DFT results

- Mg3MnO4 (space group No. 221): r2SCAN+U E above hull 31 meV per atom, density ρ 4.05 g/cc
- KMnPaO5 (space group C2/c): r2SCAN+U E above hull 189 meV per atom, density ρ 5.14 g/cc, formation energy E_f calculated with spin–orbit coupling (SOC) -2.691 eV atom⁻¹
- orthorhombic perovskite magnesium titanium trioxide (space group No. 62): r2SCAN E above hull 81 meV per atom, atomisation energy per atom 6.14 eV atom⁻¹, density ρ 4.06 g/cc [measured: MgTiO3 (R-3): density = 3.89 g/cm³]
- RbBiGe2Cl8 (space group No. 2): r2SCAN+rVV10 E above hull 63 meV per atom, atomisation energy per atom 3.08 eV atom⁻¹, density ρ 3.30 g/cc, formation energy E_f calculated with spin–orbit coupling (SOC) -1.206 eV atom⁻¹
- RbY(SO4)2 (space group No. 147): r2SCAN E above hull 21 meV per atom, atomisation energy per atom 5.05 eV atom⁻¹, density ρ 3.08 g/cc
- KNaTiBr6 (space group No. 149): r2SCAN+rVV10 E above hull 50 meV per atom, atomisation energy per atom 3.32 eV atom⁻¹, density ρ 3.36 g/cc
- Ti2NiRuSb2 (space group No. 122): r2SCAN E above hull 0.0 meV per atom, atomisation energy per atom 4.93 eV atom⁻¹, density ρ 7.62 g/cc, formation energy E_f calculated with spin–orbit coupling (SOC) -0.695 eV atom⁻¹
- CsV2SbO8 (space group No. 147): r2SCAN E above hull 6 meV per atom, atomisation energy per atom 5.21 eV atom⁻¹, density ρ 3.85 g/cc, formation energy E_f calculated with spin–orbit coupling (SOC) -2.261 eV atom⁻¹
- cerium monoantimonide (space group No. 123): r2SCAN+rVV10 E above hull 267 meV per atom, atomisation energy per atom 4.67 eV atom⁻¹, density ρ 7.56 g/cc, formation energy E_f calculated with spin–orbit coupling (SOC) -1.096 eV atom⁻¹ [measured: CeSb (Fm-3m): formation enthalpy = -252 kJ/mol, or -1.306 eV/atom (calorimetry)]
- KLuZnS3 (space group No. 63): r2SCAN E above hull 28 meV per atom, atomisation energy per atom 4.31 eV atom⁻¹, density ρ 4.36 g/cc
- Rb4PdSi2O7 (space group No. 2): r2SCAN E above hull 0.0 meV per atom, atomisation energy per atom 4.83 eV atom⁻¹, density ρ 3.87 g/cc
- CsLaZnSe3 (space group No. 63): r2SCAN+rVV10 E above hull 0.0 meV per atom, atomisation energy per atom 4.14 eV atom⁻¹, density ρ 4.94 g/cc
- La2BrCl5 (space group No. 6): r2SCAN+rVV10 E above hull 4 meV per atom, atomisation energy per atom 4.84 eV atom⁻¹, density ρ 4.10 g/cc
- MnThI6 (space group No. 162): r2SCAN+U+rVV10 E above hull 42 meV per atom, density ρ 5.15 g/cc, formation energy E_f calculated with spin–orbit coupling (SOC) -1.138 eV atom⁻¹
- potassium chromite (space group No. 166): r2SCAN+U E above hull 0.0 meV per atom, density ρ 4.25 g/cc
- KNaPuBr6 (space group No. 163): r2SCAN+U E above hull 10 meV per atom, density ρ 3.91 g/cc
- Na2NpF8 (space group No. 139): r2SCAN+U E above hull 30 meV per atom, density ρ 4.59 g/cc
- Ba(SCN)Cl (space group No. 11): r2SCAN E above hull 80 meV per atom, atomisation energy per atom 5.05 eV atom⁻¹, density ρ 3.26 g/cc
- Pb2Ac2O7 (space group No. 227): r2SCAN E above hull 0.0 meV per atom, atomisation energy per atom 5.27 eV atom⁻¹, density ρ 9.22 g/cc, formation energy E_f calculated with spin–orbit coupling (SOC) -2.259 eV atom⁻¹
- CoMn2TiO6 (space group No. 146): r2SCAN+U E above hull 38 meV per atom, density ρ 5.03 g/cc
- TlFe2Br6 (space group No. 5): r2SCAN+U+rVV10 E above hull 94 meV per atom, density ρ 4.27 g/cc, formation energy E_f calculated with spin–orbit coupling (SOC) -0.683 eV atom⁻¹
- K3Re2NCl10 (space group No. 139): r2SCAN+rVV10 E above hull 2 meV per atom, atomisation energy per atom 3.75 eV atom⁻¹, density ρ 3.45 g/cc, formation energy E_f calculated with spin–orbit coupling (SOC) -1.449 eV atom⁻¹
- RbNa2H3 (space group No. 71): r2SCAN E above hull 14 meV per atom, atomisation energy per atom 1.91 eV atom⁻¹, density ρ 2.03 g/cc
- C11H11BrN2O2 (space group P21): r2SCAN+rVV10 E above hull 329 meV per atom, atomisation energy per atom 4.81 eV atom⁻¹, density ρ 1.82 g/cc